* Li3AlSiO5 (Pna21): r2SCAN vibrational free energy F_vib at T = 50 K 90 meV atom⁻¹, vibrational free energy F_vib at T = 100 K 89 meV atom⁻¹, vibrational free energy F_vib at T = 200 K 85 meV atom⁻¹, vibrational free energy F_vib at T = 298 K 75 meV atom⁻¹, vibrational free energy F_vib at T = 600 K 12 meV atom⁻¹, vibrational free energy F_vib at T = 1000 K -123 meV atom⁻¹
* AgC2N3 (Pnma), +1% (001) biaxial strain: r2SCAN mean atomic volume 14.8 A^3/atom; vs measured: unstrained AgC2N3 (Pnma): volume 14.53 Å³/atom (diffraction)
* intermetallic Pd6PtAu (C2/m): r2SCAN density of states at the Fermi energy including spin-orbit interaction 1.46 per eV per atom
* Zn2CdS3 (zinc cadmium sulfide) (Cmc21): HSE06 mass density 4.339 g cm⁻³, mean nearest-neighbour distance 2.383 Å, lattice parameter a 11.83 Å, unit-cell parameter b 6.833 Å, cell parameter along the c axis 6.426 Å, average nearest-neighbor distance at the 4-coordinate S site 2.417 Å
* K2LuIrO6 (potassium lutetium iridium oxide) (Fm-3m): r2SCAN plasma energy ħω_p 1.61 eV, root-mean-square Fermi velocity 1.65 ×10⁵ m/s, product of resistivity and mean free path 33.2 ×10⁻¹⁶ Ω m²
* CeY2Nb3O12 (C2/c): r2SCAN (remark: the magnetic order is undecided) maximum local magnetic moment 0.93 μ_B, magnetization 0.05 T, ferromagnetic stabilization energy relative to the lowest competing magnetic order 0.0 meV per magnetic atom
* Ti3AuSb5 (P21/m): r2SCAN+rVV10 maximum local magnetic moment 0.58 μ_B, magnetization 0.00 T, abs(P(E_F)) 0.00 %, ferromagnetic stabilization energy relative to the lowest competing magnetic order -9 meV per magnetic atom
* CaLuS2 (calcium lutetium sulfide) (P63/mmc): PBEsol ΔE_f -2.06 eV/atom
* Cu2GeTe3 (Imm2), cadmium atom occupying a copper lattice site, 25% Cd doping: HSE12s near-Fermi-level density of states (DOS, window half-width ≈ 0.4 eV) 0.107 states/eV per atom
* intermetallic Zn2GaAl2 (C2/m): r2SCAN mean net atomic charge of Zn from Bader analysis -0.30 e, mean net atomic charge of Ga from Bader analysis -0.39 e, mean net atomic charge of Al from Bader analysis 0.49 e
* CuSiO3·H2O (R-3): r2SCAN mean atomic volume 9.9 A^3/atom; vs measured: volume 9.34 Å³/atom (diffraction)
* intermetallic Tc7Ni (P-6m2), spin-orbit: if heavy: r2SCAN with the coupling to phonons Sommerfeld coefficient γ (r2SCAN, SOC-corrected where applicable) 38.94 mJ/(mol K²)
* MnGaTaO6 (P42nm): r2SCAN+U and HSE06 maximum thickness-shear-mode (TSM) coupling coefficient k² 0.6 %, maximum e_31,f of a clamped film 0.49 C/m², maximum energy harvesting figure of merit 1.1 GPa
* Ge2Sn3ZnO6 (P4mm), at 2 GPa: r2SCAN electron band mass 0.35 mₑ
* Ca3MgBr6Cl2 (C2/m): r2SCAN + SOC energy separation of the spin-split valence bands 0.00 meV, coefficient α of the SOC-induced valence-band spin splitting 0.00 eV Å, magnitude of the conduction-band spin splitting 0.00 meV, conduction-band spin-splitting constant α 0.00 eV Å
* intermetallic LaYCuAg (F-43m): r2SCAN CIE L* 69, CIELAB a* 19, CIE b* -7, CIELAB chroma 21
* HfZrTiN2 (hafnium zirconium titanium nitride) (R3m): MS0 near-Fermi-level density of states (DOS, window half-width ≈ 0.2 eV) 0.326 states/eV per atom
* Ba6Au3N2 (barium gold nitride) (I4/mmm): r2SCAN interband ε_2 at 3 eV 2.8, interband ε_2 at 5 eV 5.6
* HfNbO4 (hafnium niobium oxide) (I41md): PBEsol+U (remark: signs depend on the cell's orientation) piezo constant e15 0.13 C/m², piezo constant e31 0.19 C/m², piezo constant e33 0.14 C/m²
* Na3La2(BO3)3 (Amm2): r2SCAN mean Bader basin volume V_Bader of Na 9.0 Å³, mean Bader basin volume V_Bader of La 17.4 Å³, mean Bader basin volume V_Bader of B 1.7 Å³, mean Bader basin volume V_Bader of O 16.1 Å³
* n-decane (C10H22): r2SCAN+rVV10 shifted to the HSE06 gap direct absorption edge (α = 1 μm⁻¹) 8.21 eV, computed blueshift of the absorption onset from the bandgap 0.09 eV, direct absorption edge (α = 10 μm⁻¹) 8.37 eV, direct absorption coefficient at 589 nm 0.00 per μm, limiting efficiency of a 0.5-micrometre-thick solar cell based on the direct absorption spectrum 0.0 %
* Ca2Mg2GeSi (P4mm), La on Ca's site, site 1a at 0 0 0: r2SCAN with HSE06 band edges (1+/0) level relative to the valence band maximum 0.48 eV, donor ionization energy (1+/0) 0.01 eV
* PbIn2I8 (lead indium iodide) (C2/m): r2SCAN+rVV10 ΔE(VB1–VB2) 0.00 eV
* intermetallic LaAl4 (I4/mmm), neutral aluminum-site vacancy, lattice site 4e, (x, y, z) = (0, 0, 0.38), at the Al-rich chemical potential: r2SCAN defect formation energy (no ionic relaxation) 0.76 eV
* Zn2AlO2N (Cmc21), sulfur atom occupying a nitrogen lattice site: r2SCAN with HSE06 band edges (remark: further charges may be stable) (1+/0) level relative to the valence band maximum 3.26 eV, donor ionization energy (1+/0) 0.05 eV
* Sr2AuAs (strontium gold arsenide) (Fm-3m): r2SCAN+rVV10 ΔE_f -1.10 eV/atom
* LiBeAs (P4/nmm): r2SCAN mean atomic volume 14.4 A^3/atom; vs measured: volume 14.57 Å³/atom (diffraction)
* Ti7VN8 (titanium vanadium nitride) (Fm-3m), dilute oxygen atom occupying a nitrogen lattice site: r2SCAN solution energy at the solubility limit 0.33 eV, volume change 1.0 Å³ per solute atom
* LiCu2Ge (Fm-3m): r2SCAN average interband dielectric loss factor ε″ over the 800–2500 nm band 6.2
* Sn5S2Se2Te (R3m), at 1 GPa: PBEsol lattice parameter a 4.178 Å, cell parameter along the c axis 50.89 Å, mass density 6.109 g cm⁻³, mean nearest-neighbour distance 2.925 Å, smallest first-neighbour distance of tin 2.872 Å, maximum first-shell bond length around tin 3.098 Å
* CsRbSiO3 (C2/m), (001) facet: r2SCAN surface energy γ 0.26 J/m^2
* NaTlZn2F6 (sodium thallium zinc fluoride) (P4/mmm): HSE06 computed energy gap 5.23 eV